DFT results

Compound & Space group & System & Theory & Sommerfeld coefficient γ [mJ/(mol K²)] & experiment \\
\hline
Nb2Co2In & P4/mbm & - & PBEsol+DMFT & 12.640 & - \\
Sc4PtNi2Ge & R-3m & - & PBEsol+DMFT & 15.608 & - \\
Hf3TiBi2P2 & P3m1 & - & PBEsol+DMFT & 5.216 & - \\
B20-type manganese monogermanide (MnGe) & - & - & PBEsol+DMFT & 19.876 & Sommerfeld coefficient = 16 mJ/(mol K²) \\
HfVS2Te2 & P-6m2 & on the lattice of HfMoS2Te2 & PBEsol+DMFT & 21.768 & - \\
Ta5Fe & P4/mmm & - & PBEsol+DMFT & 15.306 & - \\
PdNi2P & Cmcm & (001)-oriented surface, 6.5 Å thick film & PBEsol+DMFT & 5.108 & - \\
HfNbCN & P4/mmm & - & PBEsol+DMFT & 3.784 & - \\
CaRhGa3 & I4mm & (100)-oriented surface, 6.3 Å thick film & PBEsol+DMFT & 8.135 & - \\
TaRuCo & P63/mmc & (10-10) surface, 7.3 Å film & PBEsol+DMFT & 15.267 & - \\
YCoNi3Sn & P2/m & - & PBEsol+DMFT & 15.378 & - \\
Hf4CoAl & I422 & - & PBEsol+DMFT & 11.700 & - \\
Sc3Zr3MnSb2 & P-62m & under 1 GPa & PBEsol+DMFT & 39.753 & - \\
Nb2Ga & I4/mmm & - & PBEsol+DMFT & 8.757 & - \\
CoNi & Pm-3m & - & PBEsol+DMFT & 62.22 & - \\
iron monostannide (FeSn) & P6/mmm & - & PBEsol+DMFT & 67.22 & - \\
Ru3Ni2 & R-3m & lattice fixed to that of Co3Ni2 & PBEsol+DMFT & 21.570 & - \\
TiV & Imma & - & PBEsol+DMFT & 10.552 & Ti0.5V0.5 (alloy, bcc, Im-3m): Sommerfeld coefficient = 10.5 mJ/(mol K²) \\
NbZn2In & P4/mmm & - & PBEsol+DMFT & 2.512 & - \\
iron distannide (FeSn2) & I4/mcm & applied [100]–[001] shear of +3% & PBEsol+DMFT & 43.29 & - \\
PdNiIn4 & P4/mmm & - & PBEsol+DMFT & 6.636 & - \\
TiPt2Al4 & R-3m & - & PBEsol+DMFT & 21.749 & - \\
NiSiP2 & P-4m2 & - & PBEsol+DMFT & 4.796 & - \\
CuAl2-type diiron boride (Fe2B) & - & - & PBEsol+DMFT & 43.95 & Sommerfeld coefficient = 10.641 mJ/(mol K²) \\